Simulation summary

1. Th₂AsO₅F (P-1): r2SCAN+D4 ε(0) 12.7
2. ScSbO4 (P2/c): DFT (r2SCAN) ε(0) 14.3
3. Al4PAs3 (Pmm2): DFT (PBEsol) (remark: doubtful) ε(0) 11.3
4. rocksalt LiCl, +3% biaxial (111) strain at constant perpendicular cell length: DFT-LDA ε(0) 13.4 [expt.: unstrained LiCl (Fm-3m): static permittivity 11.05 (static)]
5. Hg₂Sb₃I (C2/c): r2SCAN+rVV10 ε(0) 22.8
6. CuTaN₂ (P2₁/m): DFT (PBEsol) ε(0) 43.8
7. LiAgCl₂ (Pmn2₁): DFT (r2SCAN) ε(0) 5.5
8. MgSe₂O₅ (Pbcn): hybrid DFT (HSE06) ε(0) 8.2
9. ScMg2Se3F (P-6m2), +3% biaxial strain in the (0001) plane: DFT (PBEsol) ε(0) 31.4
10. CuAsP (P2₁/c): DFT (r2SCAN) ε(0) 16.5
11. CaLaGaO₄ (Cmc2₁): DFT (r2SCAN) ε(0) 27.3 [expt.: CaLaGaO4 (alloy, I4/mmm): static permittivity 19.5 (microwave dielectric measurement)]
12. MgZn₂S₃ (I-4m2): DFT (PBEsol) ε(0) 8.2
13. LiSrP (P63/mmc): r2SCAN+rVV10 ε(0) 19.4
14. PaO2Br (Cmcm): DFT (r2SCAN) ε(0) 13.7
15. FeSi4P4 (P1): DFT (r2SCAN) ε(0) 18.0
16. ScGaAl₂N₄ (Pm), ε_biax = -1.6% in the (001) plane: DFT (PBE) ε(0) 10.6
17. K2BiScTe4 (P2/m): DFT (r2SCAN) ε(0) 19.7
18. AsAlO₃ (R3m): DFT (PBE) ε(0) 9.5
19. In₂O₃ (Pbcn): DFT (PBE) (remark: doubtful) ε(0) 15.5
20. InO(OH) (Pmn2₁): DFT (r2SCAN) ε(0) 10.4
21. Ga2AlPAs2 (I-4m2): DFT (PBEsol) (remark: doubtful) ε(0) 13.4
22. ordered Sc₀.₅In₀.₅N (R-3m), -1.5% strain applied along the [0001] axis: DFT (PBEsol) ε(0) 41.3
23. B2 CsI: DFT (PBEsol) ε(0) 7.8 [expt.: static permittivity 6.31 (298 K, at 1.6 kHz)]
24. PbWO₃(TeO₃) (Cm): DFT (r2SCAN) ε(0) 19.4
25. VO2F (Pnma): r2SCAN+rVV10 ε(0) 11.8
26. RbNi2Se3 (R-3m): r2SCAN+rVV10 ε(0) 14.6
27. YGaN2 (P-4m2): DFT (PBEsol) ε(0) 13.5
28. TiSiC₂ (P3m1): DFT (PBEsol) (remark: doubtful) ε(0) 23.3
29. ZrHfO4 (I-4m2): DFT (PBE) ε(0) 15.0 [expt.: Hf0.5Zr0.5O2 (alloy, mixed orthorhombic/tetragonal): static permittivity 36 (298 K, 10 nm ALD film, oxygen-rich (10 s ozone dose), 1 kHz, zero bias, small-signal capacitance)]
30. WMoS₂Se₂ (P-6m2), [1-100] axis strained by +2%, remaining dimensions unchanged: PBE+D3(BJ) (remark: doubtful) ε(0) 13.3
31. 2H-SnS₂, -3.6% biaxial (0001) strain at constant perpendicular cell length: PBE+D3(BJ) ε(0) 14.7 [expt.: unstrained SnS2 (P-3m1): static permittivity 6.2 (along c, infrared reflectivity)]
32. AgAlAs₂P₂ (C2), at 1 GPa: DFT (PBEsol) (remark: doubtful) ε(0) 18.5